r2SCAN+D3(BJ) gives trigonal F2 O6 P2 Si1 in P-3 an E_f of -2.70 eV per atom.
DFT-PBEsol predicts that orthorhombic Cu1 Pd2 V1 in Fmmm (remark: doubtful: it relaxed to a cell whose proportions differ from the given one's by over 8%) has a total magnetic moment per atom of 0.00 μ_B/atom.
r2SCAN+U predicts that Li5CrBr8 in Cmmm (remark: without LO-TO splitting) has a maximum zone-center phonon frequency (no LO-TO splitting) of 337 cm-1.
DFT (r2SCAN) gives LaRhAg in Cmcm a volume per atom of 22.3 Å³/atom.
r2SCAN+rVV10 predicts that orthorhombic K1 Pd1 Pu2 Se4 in Cmcm has a total magnetic moment per atom of 1.17 μ_B/atom.
DFT (r2SCAN) predicts that monoclinic Cu7 Si2 in C2/c has a computed bandgap of 0.00 eV.
PBE0 predicts that tetradymite-type Bi2Te2Se in R-3m (+4.5% uniaxial deformation along [11-20]) has a computed direct gap E_g,dir of 0.873 eV. Experiment gives unstrained Bi2Te2Se (kawazulite, rhombohedral tetradymite-type, R-3m) a band gap of 0.3 eV (single crystal, 295 K, infrared reflectance with Kramers-Kronig analysis).
DFT (r2SCAN) gives Hf2TaCo2 in Immm an elastic stiffness constant C44 of 37.2 GPa, an elastic stiffness constant C55 of 45.0 GPa and an elastic stiffness constant C66 of 49.1 GPa.
DFT (r2SCAN) predicts that tetragonal Pd1 Pt4 Sn3 Sr2 in P-4m2 has an average Bader volume of Sr of 18.6 Å³, an average Bader volume of Pd of 20.2 Å³, an average Bader volume of Pt of 25.8 Å³ and an average Bader volume of Sn of 20.5 Å³.
DFT (r2SCAN) predicts that MoIrCo5Al in Amm2 has an E_f of 0.01 eV per atom.
DFT (r2SCAN) gives Tl6RuF12 in P-1 a Bader partial charge averaged over Tl sites of 1.04 e, a Bader partial charge averaged over Ru sites of 2.20 e and a Bader partial charge averaged over F sites of -0.70 e.
DFT (r2SCAN) predicts that cubic Co1 Nb1 Ru1 Sc1 in F-43m has a plasma frequency of 3.16 eV, an rms Fermi velocity ⟨v_F²⟩^(1/2) of 4.01 ×10⁵ m/s, a bulk resistivity × electron mean free path of 21.0 ×10⁻¹⁶ Ω m² and a degree of transport spin polarisation of 54 %.
DFT (r2SCAN) predicts that cubic Rh1 Zn3 in Pm-3m has an optical reflectivity R at 450 nm of 32 %, an optical reflectivity R at 550 nm of 40 %, an optical reflectivity R at 633 nm of 62 % and an optical reflectivity R at 650 nm of 65 %.
r2SCAN+rVV10 predicts that tetragonal Al1 Hf1 S1 in P4/nmm has a mean density of states in a window of roughly ±0.2 eV centred on E_F of 0.291 states/eV per atom.
hybrid DFT (HSE06) gives Zn substituting for Ni in Heusler LiNi2Ge in Fm-3m (1 in 16) a mean density of states in a window of roughly ±0.4 eV centred on E_F of 0.390 states/eV per atom.
LAK gives monoclinic ordered Hf0.6Zr0.4N in C2/m (remark: doubtful: it includes the strain energy of another functional's geometry) an E_f of -1.82 eV per atom.
r2SCAN+D3(BJ) predicts that monoclinic Ag1 Br1 Cl1 in P21/m (+1% uniaxial deformation along [010]) has a wavenumber of the lowest-lying optical phonon at the Brillouin zone centre (negative if imaginary) of 29.57 cm-1.
r2SCAN+rVV10 gives rhombohedral Br6 Pu1 Ra1 in R-3 a m_h* (ab plane) of 15 m_0 and a c-axis hole effective mass of 2.5 m_0.
DFT (r2SCAN) gives Pt2InSb in P-6m2 an average Bader volume of Pt of 21.9 Å³, an average Bader volume of In of 17.1 Å³ and an average Bader volume of Sb of 20.6 Å³.
DFT-PBEsol predicts that tetragonal Cu1 Ru2 W1 in P4/mmm has a wavenumber of the lowest-lying optical phonon at the Brillouin zone centre (negative if imaginary) of 107.5 cm-1.
r2SCAN+rVV10 predicts that a tetragonal KInTe2(211)/rhombohedral SbI3(10-11) stack has a work of separation of 0.325 J/m^2, a shortest interatomic distance across the interface of 2.93 angstrom and an interface dipole potential step ΔV of -0.595 eV.
r2SCAN with HSE06 band edges predicts that P vacancy in CdZnGe2P4 in I-4 has a full width at half maximum of the emission band at room temperature for electron capture at charge 0 of 0.27 eV.
DFT (r2SCAN) gives NdOCl in P4/nmm (at 300 K) a phonon frequency below which 50% of the heat is carried of 84 cm-1 and a phonon frequency below which 90% of the heat is carried of 401 cm-1.
r2SCAN+rVV10 predicts that triclinic Ag2 As1 S4 Te1 in P1 has a volume per atom of 24.8 Å³/atom.
hybrid DFT (HSE06) gives BaCa2S3 in P-3m1 (on the lattice of BaSr2S3) a computed direct gap E_g,dir of 3.846 eV.
DFT (r2SCAN) gives tetragonal Ag1 Al1 Cd2 S4 in I-42m a thermal pressure slope ∂P_th/∂T along a at room temperature of 1.1 MPa/K, a b-axis thermal pressure coefficient at room temperature of 1.1 MPa/K and a compressive thermal stress along c per unit temperature rise in a fixed cell at room temperature of 0.86 MPa/K.
r2SCAN+rVV10 predicts that monoclinic Ac1 K2 Pu1 S4 in P2/m has an E_f of -2.07 eV per atom.
r2SCAN+rVV10 gives rhombohedral phosphorus an unscreened free-electron (Drude) plasma energy of 3.48 eV, a lowest principal unscreened plasma frequency of 2.87 eV, an absorptance averaged over the solar spectrum in the opaque limit of 38 %, a luminous transmittance of a 10 nm thick film of 12 %, a width of the hyperbolic region of 0.00 eV and a mean imaginary part of the interband dielectric function from 800 to 2500 nm of 42.
DFT (r2SCAN) predicts that 119Sn Mössbauer spectroscopy of monoclinic ordered RhSn0.5Ge0.5 in P21/c has a δ_IS (Sn, rel. to CaSnO3 or SnO2) of 1.75 mm/s, a quadrupolar splitting for Sn of -0.92 mm/s, a Sn-site V_zz of 9.74 ×10²¹ V/m² and an asymmetry parameter of the electric field gradient at Sn of 0.94.
r2SCAN+rVV10 gives monoclinic B1 Bi1 S4 Sn1 in P21 a computed smallest direct gap of 1.82 eV and a computed band gap including spin-orbit coupling of 1.48 eV.
r2SCAN+rVV10 gives a rock-salt TbAs(100)/orthorhombic BaBr2(001) stack (remark: this method failed a lab check: work of separation) a work of separation of 0.55 J/m^2.
r2SCAN+rVV10 gives Pmn21 Cu2HgSiSe4(010) on R-3m Bi2Te3(0001) a work of separation of 0.25 J/m^2, a shortest interatomic distance across the interface of 3.56 angstrom and an interface dipole potential step ΔV of 0.00 eV.